Simulation summary

Formula	Symmetry	Case	Functional	Remark	Result	measured
Sc4Zr3O12	P1, no. 1	-	DFT (r2SCAN)	-	electron effective mass at 21° from [10−1] 3.8 mₑ; m_e* at 18° from b 4.3 mₑ; electron effective mass at 20° from [111] 7.6 mₑ	-
RuB	P-6m2, no. 187	(0001)-oriented surface, top layer half a layer of B, then Ru	DFT (r2SCAN)	-	tensile surface stress τ averaged over in-plane directions 0.9 N/m	-
Y5SnSi2	I4/mcm, no. 140	-	DFT (r2SCAN)	metallic, and in good metals electrons carry most of the heat	B/G ratio 1.57; longitudinal sound velocity 4.93 km s⁻¹; sound velocity v_T (shear mode) 2.90 km s⁻¹; average elastic wave velocity v_m 3.21 km s⁻¹; θ_Debye 323 K; minimum lattice thermal conductivity κ_min 0.68 W/(m·K)	-
CsPrZnTe3	Cmcm, no. 63	-	r2SCAN+rVV10	-	cell volume per atom 37.5 Å³/atom	volume 37.15 Å³/atom (153 K, diffraction)
CoNi2	C2/m, no. 12	-	r2SCAN + SOC	-	magnetic polarization J (spin only) 1.19 T	-
Cu2CdSiSe3S	Cm, no. 8	-	HISS	-	HISS-predicted energy gap 2.15 eV; theoretical HISS minimum direct gap minus fundamental gap 0.00 eV	-
Mn2RuGe	F-43m, no. 216	-	DFT (r2SCAN)	-	absorptive part of the interband relative permittivity at 3 eV 17; absorptive part of the interband relative permittivity at 5 eV 9.8	-
Ga4SnSb2Se	I-42m	Sb vacancy, in the growth that favours it most	r2SCAN+rVV10 with HSE06 band edges	-	formation energy with the Fermi level at midgap 1.92 eV	-
Ti6GaGe	P-6m2	-	DFT (r2SCAN)	-	R at λ = 450 nm 52 %; R at λ = 550 nm 57 %; R at λ = 633 nm 54 %; R at λ = 650 nm 53 %	-
CdS1−xTex (x = 0.625)	P63mc, no. 186	random-alloy phase	hybrid DFT (HSE06)	-	theoretical bandgap 1.51 eV	-
LiPd2AgH2	Cmmm, no. 65	-	DFT (r2SCAN)	-	color coordinate L* 73; CIELAB a* -5; CIELAB b* -1; C*_ab 5	-
La3IrIn	Cm	193Ir Mössbauer spectrum	DFT (r2SCAN)	-	mean isomer shift δ with respect to metallic iridium 2.88 mm/s	-